Calculated properties

Cu<sub>2</sub>YSi<sub>2</sub> in I4/mmm, tetragonal by r²SCAN → E above hull 0.0 meV atom⁻¹, cohesive energy E<sub>c</sub> 4.88 eV atom⁻¹, total DOS at the Fermi energy 0.23 per eV per atom, unenhanced Sommerfeld coefficient γ 2.75 mJ/(mol K²), mass per unit volume 5.80 g/cc
Ga<sub>4</sub>InPt<sub>3</sub>Gd<sub>2</sub> in Cmc2<sub>1</sub>, orthorhombic by r²SCAN → E above hull 0.0 meV atom⁻¹, cohesive energy E<sub>c</sub> 4.84 eV atom⁻¹, total DOS at the Fermi energy 0.42 per eV per atom, unenhanced Sommerfeld coefficient γ 9.9 mJ/(mol K²), mass per unit volume 11.46 g/cc, spin-orbit-corrected formation energy per atom -0.945 eV atom⁻¹
W<sub>3</sub>Ta<sub>2</sub>Nb in P4/mmm, tetragonal by PBEsol+DMFT → Sommerfeld parameter γ 10.764 mJ/(mol K²)
Ni<sub>4</sub>CoV<sub>3</sub> in I4/mmm, tetragonal by r²SCAN → E above hull 52 meV atom⁻¹, cohesive energy E<sub>c</sub> 4.83 eV atom⁻¹, total DOS at the Fermi energy 0.63 per eV per atom, unenhanced Sommerfeld coefficient γ 11.84 mJ/(mol K²), mass per unit volume 8.21 g/cc
Al<sub>3</sub>Rh in Cmcm, orthorhombic by PBEsol+DMFT → Sommerfeld parameter γ 3.520 mJ/(mol K²)
MgLi<sub>2</sub>SbS<sub>4</sub> in Imma, orthorhombic by r²SCAN → E above hull 51 meV atom⁻¹, cohesive energy E<sub>c</sub> 3.47 eV atom⁻¹, total DOS at the Fermi energy 0.25 per eV per atom, unenhanced Sommerfeld coefficient γ 4.64 mJ/(mol K²), mass per unit volume 3.27 g/cc, spin-orbit-corrected formation energy per atom -1.059 eV atom⁻¹
silver orthoborate (Ag3BO3) in R32, rhombohedral by r²SCAN → E above hull 58 meV atom⁻¹, cohesive energy E<sub>c</sub> 4.30 eV atom⁻¹, total DOS at the Fermi energy 0.14 per eV per atom, unenhanced Sommerfeld coefficient γ 2.24 mJ/(mol K²), mass per unit volume 6.79 g/cc
MnLa<sub>3</sub>Si<sub>2</sub> in Pnma, orthorhombic by r²SCAN → E above hull 9 meV atom⁻¹, cohesive energy E<sub>c</sub> 4.66 eV atom⁻¹, total DOS at the Fermi energy 0.49 per eV per atom, unenhanced Sommerfeld coefficient γ 6.90 mJ/(mol K²), mass per unit volume 5.38 g/cc
RuSnCaO<sub>6</sub> in P-31c, trigonal by r²SCAN → constant-volume heat capacity at 50 K 27.0 J/(mol K), constant-volume heat capacity at 100 K 71.1 J/(mol K), constant-volume heat capacity at 200 K 137.7 J/(mol K), constant-volume heat capacity at 298 K 173.7 J/(mol K), constant-volume heat capacity at 600 K 208.8 J/(mol K), constant-volume heat capacity at 1000 K 218.7 J/(mol K)
Ca4Ag2N in I41/amd by r²SCAN → E above hull 47 meV atom⁻¹, cohesive energy E<sub>c</sub> 3.21 eV atom⁻¹, total DOS at the Fermi energy 0.59 per eV per atom, unenhanced Sommerfeld coefficient γ 9.73 mJ/(mol K²), mass per unit volume 3.89 g/cc
Ir<sub>2</sub>SrP<sub>2</sub> in P3<sub>2</sub>21, trigonal by r²SCAN → equilibrium volume at 300 K 18.74 Å^3/atom, theoretical density at a temperature of 300 K 9.47 g/cc, static-lattice bulk modulus 142 GPa, volumetric elastic modulus at 0 K 140 GPa, volumetric elastic modulus at 300 K 138 GPa, Cp at 300 K 112.0 J/(mol K)
Al<sub>2</sub>PtMo in P4/mmm, tetragonal by PBEsol+DMFT → Sommerfeld parameter γ 8.840 mJ/(mol K²)
In<sub>2</sub>Co in I4/mcm, tetragonal by PBEsol+DMFT → Sommerfeld parameter γ 6.159 mJ/(mol K²)
BaRhIn3Sn in Pmma by r²SCAN → E above hull 56 meV atom⁻¹, cohesive energy E<sub>c</sub> 3.51 eV atom⁻¹, total DOS at the Fermi energy 0.31 per eV per atom, unenhanced Sommerfeld coefficient γ 4.38 mJ/(mol K²), mass per unit volume 7.47 g/cc, spin-orbit-corrected formation energy per atom -0.521 eV atom⁻¹
NpNa<sub>4</sub>O<sub>5</sub> in I4/m, tetragonal by r²SCAN → vibrational contribution to the entropy at 50 K 14 J/(mol K), vibrational contribution to the entropy at 100 K 54 J/(mol K), vibrational contribution to the entropy at 200 K 147 J/(mol K), vibrational contribution to the entropy at 298 K 223 J/(mol K), vibrational contribution to the entropy at 600 K 380 J/(mol K), vibrational contribution to the entropy at 1000 K 504 J/(mol K); vs measured: standard entropy 247.5 J/(mol K) (polycrystal, 298.15 K, integration of low-temperature relaxation calorimetry)
TiNi<sub>2</sub>Si in Cmcm, orthorhombic by r²SCAN → E above hull 88 meV atom⁻¹, cohesive energy E<sub>c</sub> 5.32 eV atom⁻¹, total DOS at the Fermi energy 0.68 per eV per atom, unenhanced Sommerfeld coefficient γ 6.40 mJ/(mol K²), mass per unit volume 6.51 g/cc